| compound | symmetry | case | functional | result | experiment |
|---|---|---|---|---|---|
| Sb2SeS2 | Pnma, No. 62 | - | r²SCAN+rVV10 | energy above the convex hull 89 meV/atom; E_coh per atom 3.11 eV per atom; ρ_calc 4.57 g cm⁻³; formation energy E_f calculated with spin–orbit coupling (SOC) -0.212 eV per atom | - |
| sodium protactinium uranium oxide (Na2PaUO6) | P2_1/c, No. 14 | - | HSE06 | calculated Eg (direct) 3.89 eV | - |
| La2Au4ZnGa3 | P-4m2 | - | r²SCAN | L* 81; redness (a*) -4; b* 10; C* 11 | - |
| rubidium gold fluoride (Rb2AuF4) | P4/mmm, No. 123 | - | r²SCAN | mean atomic volume 21.6 Å³ per atom | - |
| Zn3P2S8 | P-4n2, No. 118 | - | HSE06 | calculated energy gap 3.40 eV | band gap 3.12 eV (optical) |
| Lu2VMnC3 | Cm | (31-1) surface | PBEsol | surface energy 1.77 J/m^2 | - |
| intermetallic Nb7Mo (100) surface | I4/mmm, No. 139 | 11.5 Å thick film | r²SCAN+D3(BJ)-ATM | density of states within about 0.2 eV of the Fermi energy 1.071 states/eV per atom | - |
| intermetallic CaMg2Ga6 | Immm, No. 71 | - | r²SCAN | mean atomic volume 20.1 Å³ per atom | - |
| Ti3TaC4 | Pm-3m | - | r²SCAN | elastic stiffness C11 593 GPa; elastic stiffness C12 132 GPa; elastic stiffness C44 209 GPa | - |
| Rb3Np2S7 | Cmmm | - | r²SCAN+rVV10 | DOS-weighted average of E − EF over occupied S 3p states -2.17 eV | - |
| gold scandium oxide (Au3ScO6) | P-1, No. 2 | evaluated at temperature T = 300 K | r²SCAN | lattice heat conductivity 10 W/m-K; κ_lat without phonon-isotope scattering 10 W/m-K; lattice thermal conductivity including grain-boundary scattering (100 nm grains) 6.8 W/m-K; lattice contribution to the thermal diffusivity 4.4 mm²/s; isochoric volumetric heat capacity 2.33 MJ/(m³ K); heat-capacity-weighted phonon–phonon linewidth in per cent of frequency 1.5 | - |
| Mn4Pt3Ni | P4/mmm | - | MACE-MPA-0 (machine-learned potential) | compression modulus 181 GPa | - |
| NbS4I | C2/c | - | HSE06 | calculated energy gap 0.00 eV | - |
| BaLiB9O15 | R-3c, No. 167 | - | BEEF-vdW | lattice parameter along the a axis 11.173 Å; c 17.198 Å | a = 10.964, c = 17.033 Å (293 K, diffraction) |
| Rb2Pb4O7 | P-1 | (001) surface, ending in Pb over Pb and O | r²SCAN | surface energy 0.54 J/m^2 | - |
| terbium aluminum silicide (TbAl2Si2) | P-3m1, No. 164 | - | r²SCAN | modulus of rigidity (G) 47 GPa; Young's modulus 120 GPa | - |